trigonal Hf2TiC3 (P-3m1) was studied in PET-OMAD-S (machine-learned potential) (remark: without LO-TO splitting), where its ω_max(Γ) equals 668 cm-1.
cubic SrIrSi (P2_13) was studied in PBEsol with the coupling to phonons, where its electronic specific heat coefficient γ equals 16.98 mJ/(mol K²).
orthorhombic BiVO4 (bismuth vanadate) (Cmcm) was studied in PBE, where its volume equals 12.8 Å³ per atom. Experimentally, BiVO4 (Pbcn) has a volume of 13.51 Å³/atom (diffraction).
tetragonal Ti8InPb (P4/m) was studied in r2SCAN, where its crystallographic density Dx equals 6.43 g/cm3, its cohesive energy equals 4.39 eV/atom and its electronic density of states at the Fermi level N(EF) equals 0.55 per eV per atom.
chalcopyrite lithium aluminum telluride was studied in r2SCAN, of the electrons alone, at long wavelengths, where its optical anisotropy Δn equals 0.054 and its refractive index equals 2.370.
Within r2SCAN, orthorhombic CaLaNiN2 (Cmcm) is found to have a ΔHf of -0.94 eV/atom.
Within r2SCAN, orthorhombic ZnVSiO4 (Imma) is found to have a ΔHf of -2.39 eV/atom.
Within HSE06, tetragonal LiBeP (P4/nmm) is found to have a ΔHf of -0.66 eV/atom.
Within r2SCAN, of the electrons alone, at long wavelengths, cubic Cs2RbYF6 (Fm-3m) is found to have a refractive index of 1.455 and an optical anisotropy Δn of 0.000.
rhombohedral ZnInSbTe (R3m) was studied in HSE06, where its calculated band gap equals 1.02 eV.
Within r2SCAN+rVV10, Rb2SbBrCl4 (I4mm) is found to have a volume of 32.2 Å³ per atom.
triclinic NaZnNiF6 (P1) was studied in r2SCAN+U, where its crystallographic density Dx equals 4.05 g/cm3.
monoclinic Hg2SO3F2 (P2_1/m) was studied in r2SCAN+D4, where its net magnetic moment μ equals 0.00 Bohr magnetons per atom.
orthorhombic TlLuMg3S5 (Pmm2) was studied in r2SCAN+rVV10, where its volume equals 20.3 Å³ per atom.
monoclinic CsRbO (P2_1/m) was studied in r2SCAN+rVV10, where its crystallographic density Dx equals 4.69 g/cm3 and its cohesive energy equals 2.62 eV/atom.
Within PBE, WOs2B (Pnma) is found to have a ΔHf of -0.10 eV/atom.